At the r²SCAN level, Y2RuIrIn (space group No. 44) shows an electron–phonon coupling constant λ of 0.45, a Σλ_ν/λ for the three lowest phonon branches (ν = 1–3) of 27 %, a superconducting Tc of 0.53 K, an anisotropic superconducting transition temperature of 0.84 K, a superconducting transition temperature from the McMillan formula of 0.61 K and a Tc (Allen-Dynes) of 0.62 K.

According to r2SCAN + SOC, ordered ZnSiAs0.5P1.5 (space group No. 5) has an intrinsic σ/τ along the most conductive axis at 900 K of 0.0011 ×10¹⁸ per Ω m s, an undoped electrical conductivity over relaxation time along the second principal axis at 900 K of 0.00093 ×10¹⁸ per Ω m s and a smallest eigenvalue of the σ/τ tensor at zero doping and 900 K of 0.00089 ×10¹⁸ per Ω m s.

At the DD-RSH-CAM level, a B(O) center in monoclinic zirconium oxide (site 4e at 0.43 0.17 0.66) (remark: further charges may be stable) shows a (3+/+) CTL above the VBM of 4.34 eV, a (3+/+) CTL below the CBM of 1.93 eV, a (+/−) CTL above the VBM of 5.20 eV, a (+/−) CTL below the CBM of 1.07 eV, a (−/3−) CTL above the VBM of 5.39 eV and a (−/3−) CTL below the CBM of 0.89 eV.

At the r2SCAN+rVV10 level, the Co(0001)/KBr(110) interface (remark: this method failed a lab check: a work of adhesion's change between two substrates) shows a work of separation (WoS) of 0.54 J m-2, a work of adhesion (capped at twice the metal surface energy) of 0.54 J m-2 and a Young–Dupré contact angle of 142 deg.

According to HSE06, Mg2Cu3Sb (space group No. 166) has a heat of formation of -0.1 eV per atom.

At the r²SCAN level, V5CrFe4 (space group No. 123) shows a shear modulus μ of 98.7 GPa, a Young's modulus of 227 GPa, a Poisson's ratio of 0.15, a crystal density of 6.88 g/cm3, an incompressibility K of 109 GPa and an elastic anisotropy (universal index) of 0.02.

According to the study of a defect in HSE06 (with r2SCAN's lattice and size correction), a Ga(Be) center in ZnBe3Te4 (space group No. 215) has a donor level below the CBM (HSE06) of 0.74 eV, an acceptor transition level of the defect above the valence band maximum (HSE06) of 1.95 eV and a depth of the deepest CTL from the closest band edge (HSE06 hybrid functional) of 0.74 eV.

At the r²SCAN level, Ga3AsBi2 (space group No. 36) (on the lattice of Ga3AsSb2) shows a theoretical bandgap energy of 0.0 eV.

At the r²SCAN level, PtGaCrO6 (space group No. 102) (at 300 K) (remark: metallic, and in good metals electrons carry most of the heat; the lattice part leaves out scattering by electrons, so may be too high) shows a κ_lat of 21 W/(m·K), a κL (isotopically pure) of 21 W/(m·K), a phonon thermal conductivity for a grain size of 100 nm of 11 W/(m·K), a thermal diffusivity due to phonons of 7.2 mm²/s, a volumetric specific heat at constant volume of 2.97 MJ/(m³ K) and a heat-capacity-weighted relative anharmonic linewidth (% of phonon frequency) of 1.0.

According to MACE-MPA-0 (machine-learned potential), SrIrRhO6 (space group P-31m) has a GH of 28.66 GPa, an E_VRH of 76.42 GPa, an ω_max(Γ) of the simulation cell of 575.5 1/cm, an energy relative to the ordered P312 structure of 33.75 meV/atom, a polycrystalline Poisson's ratio ν (Hill average) of 0.333 and a longitudinal wave velocity of the polycrystalline aggregate of 4.339 km s⁻¹.

According to r²SCAN, Zr4Ti2C3S3 (space group No. 15) has an atomic volume of 15 Å³/atom.

At the r²SCAN level, ordered Ta0.5Nb1.5Ti0.5Hf0.5Si2 (space group No. 6) shows a crystal density of 8.304 g/cm3, a ⟨dNN⟩ of 2.530 Å, a lattice parameter a of 6.717 Å, a unit cell dimension b of 3.536 Å, a length of lattice vector c of 6.722 Å and a cell angle beta (conventional cell) of 90.36 deg.

At the r²SCAN level, YPtZnGe2 (space group I-4m2) shows a dNN(Ge–Ge) of 2.42 Å, a distance between the nearest platinum and germanium atoms of 2.52 Å, a distance between the nearest zinc and germanium atoms of 2.52 Å and a distance between the nearest yttrium and germanium atoms of 3.14 Å.

At the GGA-PBEsol level, Ta2NbSb (space group No. 131) shows a bulk modulus K of 197 GPa.

At the r2SCAN+rVV10 shifted to the HSE06 gap level, SrMg2Sb2 (space group P-3m1) shows a static refractive index n(0) of 2.96, an electronic part of the relative permittivity (εel) of 8.78, a refractive index n (λ = 589 nm) of 3.53, a birefringence in the long-wavelength limit of 0.034, a double refraction for 589 nm light of 0.060 and an absorption threshold for vertical transitions at α = 1 μm⁻¹ of 2.39 eV.

At the r2SCAN+rVV10 with HSE06 band edges level, the Al2O3(0001) (R-3c)/MoS2(0001) (P6_3/mmc) interface shows a valence-band edge of Al2O3 above that of MoS2 of -1.67 eV and a conduction-band edge of Al2O3 above that of MoS2 of 5.08 eV.

At the r2SCAN+U level, Cd2FePuO6 (space group No. 148) shows a Vzz at the Cd nucleus of 16.4 ×10²¹ V/m², a Cd quadrupolar asymmetry parameter ηQ of 0.00, a Vzz at the Fe nucleus of 0.52 ×10²¹ V/m², a Fe quadrupolar asymmetry parameter ηQ of 0.03, a Vzz at the O nucleus of -4.16 ×10²¹ V/m² and an O quadrupolar asymmetry parameter ηQ of 0.35.

According to r²SCAN, Sc3Si5 (space group No. 189) (remark: metallic, and in good metals electrons carry most of the heat) has an electronic part of the thermal conductivity at 300 K derived from the electrical resistivity via the W–F law of 18 W/(m·K), a bulk/shear modulus ratio of 1.30, a longitudinal sound velocity vL of 7.76 km s⁻¹, a shear-wave speed cs of 4.79 km s⁻¹, a mean acoustic wave velocity of 5.28 km s⁻¹, a Debye temperature TD of 615 K and a minimal lattice thermal conductivity (k_min) of 1.5 W/(m·K).

At the r²SCAN level, Sc2Rh5Si3 (space group Cmc21) shows a heat of formation of -1.0 eV per atom.

According to r²SCAN, YCuGa (space group P-6m2) has an atomic volume of 19 Å³/atom.

At the r2SCAN+U level, Cu2NiSnO4 (space group No. 10) (at 300 K) shows a percentage ratio of third-order to harmonic forces under classical thermal sampling of 17, a Γ_4ph as a percentage of Γ_total for heat-carrying phonons of 17 and a percentage contribution of tunneling to thermal conductivity of 1.

According to r²SCAN, WAl3 (space group No. 139) has a softest optical mode frequency at q = 0 (negative if unstable) of 193.3 1/cm.

At the r²SCAN level, GdAuZn2 (space group No. 63) shows an average QTAIM atomic volume of Gd of 18.0 Å^3, an average QTAIM atomic volume of Au of 25.2 Å^3 and an average QTAIM atomic volume of Zn of 16.5 Å^3.

According to r²SCAN, KAg2F3 (space group No. 36) has a per-atom electron population of the occupied K(3p) states of 6.0, a VBM-referenced center of mass of the occupied K 3p partial DOS of -11.75 eV, a per-atom electron population of the occupied Ag(4d) states of 9.9, a VBM-referenced center of mass of the occupied Ag 4d partial DOS of -1.58 eV, a per-atom electron population of the occupied F(2p) states of 5.7 and a VBM-referenced center of mass of the occupied F 2p partial DOS of -3.39 eV.

According to CHGNet 0.3.0+D3(BJ) (machine-learned potential), bismite (bismuth trioxide) (-0.8% biaxial strain in the (001) plane) (remark: doubtful: it relaxed to a cell whose proportions differ from the given one's by over 8%) has an atomic volume of 16 Å³/atom. As measured, unstrained Bi2O3 (P21/c) has a volume of 16.51 Å³/atom (diffraction).

At the r2SCAN+rVV10 level, ordered Ba0.25Sr0.75S (space group No. 65) shows a Ba RMS displacement per axis at 0 K of 0.038 Å, a Sr RMS displacement per axis at 0 K of 0.043 Å and a S RMS displacement per axis at 0 K of 0.054 Å.

At the HSE06 + SOC level, holes in Sc2(CN2)3 (space group R-3c) shows a maximum power factor divided by relaxation time at 300 K of 39 ×10¹⁰ W/(m K² s), a maximum power factor divided by relaxation time at 600 K of 47 ×10¹⁰ W/(m K² s) and a maximum power factor divided by relaxation time at 900 K of 46 ×10¹⁰ W/(m K² s).

According to r2SCAN+rVV10, C24H24MnN2O8 (space group No. 2) has an average QTAIM atomic volume of N of 13.4 Å^3, an average QTAIM atomic volume of H of 4.3 Å^3, an average QTAIM atomic volume of Mn of 10.2 Å^3, an average QTAIM atomic volume of C of 9.6 Å^3 and an average QTAIM atomic volume of O of 17.5 Å^3.

At the HSE06 level, a neutral Va(F) center (next to 1 Ag, 1 Bi and 1 Sr) in SrAg2BiF8 (space group No. 2) (36-atom cell, from the pure elements) (remark: doubtful: it includes the strain energy of another functional's geometry) shows a ΔEf of 0.9 eV.

At the r2SCAN+rVV10 level, RbLiNbBr6 (space group No. 163) shows an in-plane electron effective mass m*ab of 11 mₑ and an electron effective mass along c of 23 mₑ.

According to r2SCAN + SOC, Bi3O2S3 (space group No. 139) (remark: The undoped crystal's own electrons and holes change the coefficient by 10 μV/K or more up to 10¹⁹ per cm³ at 300 K, up to 10²⁰ at 600 K and up to 10²¹ at 900 K, and the second set's often at heavier doping and lower temperature too. Those values, of which some even have their sign reversed, hang on the gap, and on giving electrons and holes the same relaxation time. r2SCAN usually makes a gap too narrow. HSE06 gives these bands a gap of 0.36 eV) has a Seebeck coefficient α at 300 K without doping of -182 μV K⁻¹, a Seebeck coefficient α at 600 K without doping of -104 μV K⁻¹ and a Seebeck coefficient α at 900 K without doping of -80 μV K⁻¹.

At the HSE06 level, Na3PtH4 (space group Cmcm) shows a theoretical bandgap energy of 0.0 eV.